Calculated properties

With DFT-r2SCAN, we obtain for Cr2Sc2Ba3P2O5 in #139 a ρ_calc of 5.10 g cm⁻³, an energy above the convex hull of competing phases of -16 meV/atom, an E_coh per atom of 5.54 eV/atom and an electronic density of states at the Fermi level N(EF) of 0.21 per eV per atom.
With DFT-r2SCAN, we obtain for Rh2RuSc3Ge3 in #38 a principal EFG component Vzz at the Ru site of 6.92 ×10²¹ V/m², a (Vxx − Vyy)/Vzz at the Ru site of 0.26, a magnitude of CQ(Ru) of 77.0 MHz, a highest zero-field quadrupole resonance frequency of the Ru nuclei of 22.8 MHz, a principal EFG component Vzz at the Rh site of 3.79 ×10²¹ V/m² and a (Vxx − Vyy)/Vzz at the Rh site of 0.90.
With DFT-r2SCAN, we obtain for RuAlBa2O6 in #166 (600 K) a lattice contribution to the thermal conductivity along a within one grain of size 100 nm of 2.2 W/m-K, a b-axis lattice thermal conductivity of a single 100 nm grain of 2.2 W/m-K and a κL along c in a single 100 nm grain of 2.8 W/m-K.
Calculations on In2RhBa3 in #15 with DFT-r2SCAN yield a distance between the nearest rhodium and indium atoms of 2.64 angstrom and a distance between the nearest barium and rhodium atoms of 2.91 angstrom.
Calculations on SnCa2Sr4GeSe8 in #12 with PET-OMat-S (machine-learned potential) yield a G_VRH of 27.91 GPa, an E_VRH of 69.29 GPa, a Poisson's ratio from the Hill-averaged bulk and shear moduli of 0.241, a polycrystalline P-wave velocity of 4.253 km s⁻¹, a polycrystalline transverse sound velocity of 2.485 km s⁻¹ and a Debye temperature derived from elastic moduli of 267.7 K.
Calculations on BiCa3I3 in #221 with r2SCAN with spin–orbit coupling yield a depth of the split-off band below the valence-band maximum of 1.64 eV, a VB spin splitting of 0.00 meV, a valence-band linear Rashba/Dresselhaus spin-splitting coefficient of 0.00 eV Å, a spin-orbit-induced spin splitting in the conduction band of 0.00 meV and a conduction-band spin-splitting constant α of 0.00 eV Å.
Calculations on CaF2-type Ga2Pt (ε_[001] = +2%, uniaxial) with SevenNet-0 (machine-learned potential) yield a cell volume per atom of 18 Å^3/atom. Measurements on unstrained Ga2Pt (Fm-3m) find a volume of 17.21 Å³/atom (diffraction).
With DFT-HSE06, we obtain for the N(i)–Ga(Al) pair in aluminum nitride an Eb (Fermi level at the valence band maximum, energy cost of separating the pair) of 0.29 eV, an Eb (Fermi level in the middle of the gap, energy cost of separating the pair) of -0.06 eV, an Eb (Fermi level at the conduction band minimum, energy cost of separating the pair) of 0.01 eV and an Eb (neutral pair from neutral constituents, energy cost of separating the pair) of -0.08 eV.
Calculations on ScTiN2 in R-3m with DFT-r2SCAN yield a single-axis rms displacement u_rms (Sc, 298 K) of 0.053 angstrom, a single-axis rms displacement u_rms (Ti, 298 K) of 0.058 angstrom and a single-axis rms displacement u_rms (N, 298 K) of 0.058 angstrom.
Calculations on Ga4AlP4Sb in #160 with DFT-r2SCAN yield a lowest q = 0 optical phonon frequency ν_opt (minus sign if imaginary) of 45.34 1/cm, an orientation-averaged phonon thermal conductivity at 300 K of 29.45 W/m-K, a lattice thermal conductivity perpendicular to the c axis at 300 K of 36.93 W/m-K and an isotopically pure lattice thermal conductivity κ_pure at 300 K, averaged over x, y and z of 30.58 W/m-K.
Calculations on Sc3BO6 in #36 (600 K) with DFT-r2SCAN yield a frequency below which phonons contribute 50% of κL of 95 1/cm and a frequency below which phonons contribute 90% of κL of 399 1/cm.
Calculations on a (101)-oriented Ga4Co2Mn surface in #123 with DFT-r2SCAN yield a work function Φ of 4.3 eV.
With DFT-r2SCAN, we obtain for stannite InZn2CuS4 (remark: signs depend on the cell's orientation) an ionic Pockels tensor component r63^ion of -1.33 pm/V and an ionic Pockels tensor component r41^ion of -0.71 pm/V.
Calculations on monocalcium aluminate in #227 with DFT-r2SCAN yield a cell volume per atom of 11 Å^3/atom. Experimentally, CaAl2O4 (P21/c) has a volume of 12.76 Å³/atom (diffraction).
Calculations on Fddd Sc2S3 (001) grown on F-43m SiC (110) with r2SCAN+rVV10 yield a work of separation (WoS) of 1.08 J m⁻², a shortest film–substrate distance of 2.15 angstrom and an interfacial dipole of -0.97 eV.
With DFT-HSE06, we obtain for Cu(Pd) (site 3 of 7) in Pd13Fe3 in #38 (1-in-26 replacement) a near-Fermi-level density of states (DOS, window half-width ≈ 0.4 eV) of 0.414 states/eV per atom, a spin polarization near EF of -49.47 % and a max. atomic spin moment ms of 3.829 μB.
Calculations on CaNi2As2O8 in #148 with r2SCAN+U yield a ΔE to next VB (same spin) of 0.00 eV.
With DFT-r2SCAN, we obtain for NbMo2N3 in Pmn21 a magnetic moment per atom of 0.0 Bohr magnetons per atom.
With DFT-r2SCAN, we obtain for Y2NiRu3 in R-3m a principal EFG component Vzz at the Y site of -2.08 ×10²¹ V/m², a (Vxx − Vyy)/Vzz at the Y site of 0.00, a principal EFG component Vzz at the Ni site of -1.88 ×10²¹ V/m², a (Vxx − Vyy)/Vzz at the Ni site of 0.00, a magnitude of CQ(Ni) of 7.38 MHz and a highest zero-field quadrupole resonance frequency of the Ni nuclei of 3.69 MHz.
With DFT-r2SCAN, we obtain for Al2Sc2YN5 in #12 a directional harmonic mean hole mass ⟨1/mh*⟩⁻¹ of 0.478 m0.
Calculations on the (100) surface of Ca4Ti3O10 in Pbca (ending in 3 O over 2 O, from the bulk band edges) with DFT-r2SCAN yield a surface electron affinity χ of 3.6 eV.
Calculations on Pd3Sc2 in #63 with DFT-r2SCAN yield a N_3d(EF) of Sc in states/(eV·Sc atom) of 0.64 and a N_4d(EF) of Pd in states/(eV·Pd atom) of 0.14.
Calculations on the 193Ir Mössbauer spectrum of Ir5Ru in #123 with DFT-r2SCAN yield a mean isomer shift δ with respect to metallic iridium of 0.20 mm/s.
With DFT-r2SCAN, we obtain for NaC2O2 in C2/m a directional harmonic mean hole mass ⟨1/mh*⟩⁻¹ of 2.861 m0.